First-principles data

Calculations on rhombohedral potassium aluminum oxide (K4Al6O11) in R3 with r2SCAN yield a ΔEf of -2.9 eV atom⁻¹.
Calculations on the neutral v_S defect (site 1 of 3) in 6H-zinc sulfide (36-atom cell) with PBE yield a mean radial shift ⟨Δr⟩ of the defect's first neighbours (negative if inward) of -0.169 Å and a greatest distance moved by any host atom of 0.757 Å.
With PBE, we obtain for MgSO4 in Cmcm an incompressibility of 65 GPa. In the lab, MgSO4 (Cmcm) shows a bulk modulus of 64.11 GPa (neutron powder diffraction to 6.4 GPa at room temperature).
Calculations on tetragonal ordered BeTe0.5Se0.5 in P-4m2 with rSCAN yield an enthalpy of mixing ΔH_mix from the F-43m end members BeTe and BeSe of 43.04 meV per atom.